{"compound": "Ca2MgSnN", "space_group": "P4/mmm", "method": "r²SCAN", "absolute value of the nuclear quadrupole coupling constant of magnesium [MHz]": 27.1, "highest pure quadrupole resonance frequency of magnesium [MHz]": 8.13, "electric field gradient V_zz at Sn [×10²¹ V/m²]": 18.7, "EFG asymmetry (Sn)": 0.00, "electric field gradient V_zz at N [×10²¹ V/m²]": 1.34, "EFG asymmetry (N)": 0.00}
{"compound": "Ni2CuAl", "space_group": "P4/mmm", "method": "r²SCAN", "electric field gradient V_zz at Ni [×10²¹ V/m²]": -4.16, "EFG asymmetry (Ni)": 0.23, "absolute value of the nuclear quadrupole coupling constant of nickel [MHz]": 16.3, "highest pure quadrupole resonance frequency of nickel [MHz]": 8.22, "electric field gradient V_zz at Cu [×10²¹ V/m²]": -2.97, "EFG asymmetry (Cu)": 0.00}
{"compound": "SiBr4", "space_group": "P21/c", "method": "r²SCAN+rVV10", "energy above hull (E_hull) [meV/atom]": 0.0, "cohesive energy per atom [eV atom⁻¹]": 3.04, "crystal density [g/cm^3]": 3.52, "experiment": "SiBr4 (phase not stated): density 3.292 g/cm³ (194 K, solid)"}
{"compound": "beta-Si3N4", "system": "hafnium-on-silicon substitution paired with an oxygen-on-nitrogen substitution (Hf_Si–O_N)", "method": "HSE06", "remark": "some electrons of Hf_Si(-2) may be the host's own; the host may rearrange around O_N(-3); some electrons of O_N(-3) may be the host's own", "binding energy of the complex (isolated defects minus complex) for E_F at the CBM [eV]": 0.76}
{"compound": "TeO3", "space_group": "R-3c", "method": "DD-r²SCANH", "theoretical energy gap [eV]": 3.53, "experiment": "band gap 3.25 eV (VF3-type rhombohedral (phase I, beta-TeO3), powder)"}
{"compound": "C13H11BrO5", "space_group": "P-1", "method": "r²SCAN+rVV10", "density of states effective mass for electrons [m₀]": 3.9, "effective conduction band density of states (300 K) [per cm³]": 2e+20, "energy of the next conduction band above the lowest one [eV]": 0.08, "effective mass (holes) [m₀]": 16, "hole DOS mass m_dh [m₀]": 14, "N_V (300 K) [per cm³]": 1.2e+21}
{"compound": "Sc3Ir3Ge2B", "space_group": "P-62m", "method": "r²SCAN", "4p orbital population per Ge atom (occupied states)": 3.2, "normalized first moment of the occupied Ge 4p projected density of states about E_F [eV]": -3.38, "2p orbital population per B atom (occupied states)": 2.6, "normalized first moment of the occupied B 2p projected density of states about E_F [eV]": -4.64}
{"compound": "NbMo15", "space_group": "Pm-3m", "method": "r²SCAN", "remark": "metallic, and in good metals electrons carry most of the heat", "bulk/shear modulus ratio": 2.19, "longitudinal elastic wave velocity (v_l) [km s⁻¹]": 6.52, "transverse acoustic velocity [km s⁻¹]": 3.48, "Debye sound velocity v_D [km s⁻¹]": 3.88, "θ_D [K]": 461, "minimum lattice thermal conductivity κ_min [W/(m·K)]": 1.2}
{"compound": "Mn2Co2Pd2GaAl", "space_group": "P-4m2", "method": "GGA-PBEsol", "volume per atom [Å^3/atom]": 12.8}
{"compound": "ZrNbFe2P2", "space_group": "Pmn21", "system": "strained +1.5% in shear between [001] and [010]", "method": "HSE06", "total energy per atom referenced to zero strain [meV/atom]": 1.516, "shearing stress [GPa]": 2.505}
{"compound": "YGaO3", "space_group": "C2/c", "system": "(001) slab, top layer O, then O and O, from the bulk band edges", "method": "r²SCAN", "surface electron affinity [eV]": 2.23}
{"compound": "Mn3Ni5", "space_group": "Cmmm", "system": "uniaxially strained by -1% along [010]", "method": "MEAM (force field)", "remark": "doubtful: it relaxed to a cell whose proportions differ from the given one's by over 8%", "total energy per atom referenced to zero strain [meV/atom]": 0.443, "σ (uniaxial, tension positive) [GPa]": -1.205}
{"compound": "PrOCl(001) on Cu2ZnSnSe4(001), lattice match 2", "method": "r²SCAN+rVV10", "work per unit area to separate the interface into two free surfaces [J/m²]": 0.407, "shortest distance across the interface [Å]": 2.64, "interface dipole [eV]": -0.231}
{"compound": "SrAuAl", "space_group": "P213", "method": "PBEsol with spin–orbit coupling", "electron–phonon coupling constant λ": 0.21, "share of the total EPC constant due to the three lowest-frequency phonon branches [%]": 23, "superconducting critical temperature T_c [K]": 0.00, "anisotropic T_c [K]": 0.00, "Sommerfeld constant γ including the electron-phonon factor (1 + λ) [mJ/(K² mol of formula units)]": 2.2, "spin-summed Fermi-level DOS [per eV per atom]": 0.26}
{"compound": "BaCaSn", "space_group": "Pnma", "method": "r²SCAN", "bulk elastic modulus [GPa]": 30}
{"compound": "Ca4SbAsBr2", "space_group": "P2/m", "method": "r²SCAN+rVV10", "energy above hull (E_hull) [meV/atom]": 53, "cohesive energy per atom [eV atom⁻¹]": 3.90, "crystal density [g/cm^3]": 3.62, "spin-orbit-corrected formation energy per atom [eV atom⁻¹]": -1.690}
{"compound": "La2YAlO", "space_group": "P4/mmm", "method": "r²SCAN", "average Bader volume per La atom [Å3]": 25.4, "average Bader volume per Y atom [Å3]": 19.7, "average Bader volume per Al atom [Å3]": 38.0, "average Bader volume per O atom [Å3]": 12.3}
{"compound": "Cu13Cd4Sb4S20", "space_group": "P3", "system": "no spin", "method": "r²SCAN+rVV10", "crystal density [g/cm^3]": 4.88, "cohesive energy per atom [eV atom⁻¹]": 3.59, "total DOS at the Fermi energy [per eV per atom]": 0.498}
{"compound": "Ca2Al2O5", "space_group": "Ima2", "system": "Pr on Ca's site, in the growth that favours it most", "method": "r²SCAN with HSE06 band edges", "formation energy at the VBM for charge state +1 [eV]": -3.06, "formation energy at the VBM for charge state -1 [eV]": 6.33, "formation energy at the VBM for charge state -2 [eV]": 11.53, "formation energy at the VBM for charge state -3 [eV]": 16.92}
{"compound": "Ag3Au8Zn2", "space_group": "Cmmm", "method": "r²SCAN", "Re(ε) at 633 nm": -17, "Im(ε) at 633 nm": 10}
{"compound": "TlCu(SO4)(OH)", "space_group": "P21/m", "method": "r²SCAN+rVV10", "energy above hull (E_hull) [meV/atom]": 0.0, "cohesive energy per atom [eV atom⁻¹]": 4.16, "crystal density [g/cm^3]": 5.61, "spin-orbit-corrected formation energy per atom [eV atom⁻¹]": -1.232}
{"compound": "Na2TbAcSe4", "space_group": "P2/m", "method": "r²SCAN+rVV10", "effective hole mass m_h along the reciprocal axis a* [m₀]": 0.80, "hole mass parallel to the c-axis [m₀]": 1.9, "hole effective mass along [010] [m₀]": 2.1}
{"compound": "Rb2PrHoO4", "space_group": "P2/m", "method": "r²SCAN", "first-neighbor distance r(Ho–O) [Å]": 2.30, "first-neighbor distance r(Pr–O) [Å]": 2.42, "first-neighbor distance r(Rb–O) [Å]": 2.90}
{"compound": "LaSb3O9", "space_group": "Cmcm", "method": "r²SCAN+D4", "volume per atom [Å^3/atom]": 13.2, "experiment": "LaSb3O9 (P21/m): volume 13.25 Å³/atom (293 K, diffraction)"}
{"compound": "Fe2BeSi", "space_group": "I4/mmm", "system": "(100) slab", "method": "r²SCAN", "electron work function [eV]": 4.78}
{"compound": "EuRhTeO6", "space_group": "P-31c", "method": "r²SCAN", "europium 5d density of states at the Fermi energy per eV per europium atom": 0.015, "europium 4f density of states at the Fermi energy per eV per europium atom": 1.63, "rhodium 4d density of states at the Fermi energy per eV per rhodium atom": 0.81, "tellurium 5s density of states at the Fermi energy per eV per tellurium atom": 0.004, "tellurium 5p density of states at the Fermi energy per eV per tellurium atom": 0.011, "oxygen 2p density of states at the Fermi energy per eV per oxygen atom": 0.10}
{"compound": "CsInCl4", "space_group": "I41/a", "method": "HSE06", "theoretical smallest valence-to-conduction band separation at the same k-point [eV]": 5.28, "theoretical E_gap with SO coupling [eV]": 5.26}
{"compound": "Cr2S3", "space_group": "P-31c", "system": "(2-1-14) surface, ending in 3 S over 4 Cr, from the bulk band edges", "method": "r²SCAN", "VBM depth below vacuum [eV]": 5.94}
{"compound": "lithium niobite (LiNbO2)", "system": "+0.8% (11-20) biaxial strain", "method": "r²SCAN", "perpendicular strain ε_⊥ along the (11-20) normal [%]": -0.294}
{"compound": "amorphous Ge35As5Se60 (at.%)", "method": "r²SCAN+rVV10", "remark": "a learned potential made the glass", "volumetric mass density [g/cm^3]": 4.31}
{"compound": "HfNb2MoAs4", "space_group": "Pmm2", "method": "PET-OMAD-S (machine-learned potential)", "volume per atom [Å^3/atom]": 17.2}
{"compound": "Os2AsP3", "space_group": "Pm", "method": "r²SCAN", "energy above hull (E_hull) [meV/atom]": 13, "cohesive energy per atom [eV atom⁻¹]": 5.39, "crystal density [g/cm^3]": 9.89, "spin-orbit-corrected formation energy per atom [eV atom⁻¹]": -0.497}